Computed values

Compound & Space group & Functional & Result & measured \\
\hline
Cd2HfO4 & Pnma & an independent-particle absorption spectrum (r2SCAN, shifted to HSE06's gap) & independent-particle birefringence Δn in the long-wavelength limit 0.071; difference in optical absorption threshold between polarizations 0.13 eV; n(0) (IPA) 2.10; ε$_{∞}$ (IPA) 4.40; absorption coefficient at 589 nm 0.00 per μm; refractive-index anisotropy Δn at 589 nm (when below the direct energy gap) 0.076 & - \\
nordenskiöldine (CaSn(BO$_{3}$)$_{2}$) & - & r2SCAN with independent particles and HSE06's gap, at long wavelengths & independent-particle birefringence Δn in the long-wavelength limit 0.071; n(0) (IPA) 1.72 & size of the birefringence = 0.118 (nordenskioldine), refractive index = 1.66 (at 589 nm, along c, mineral optical data) \\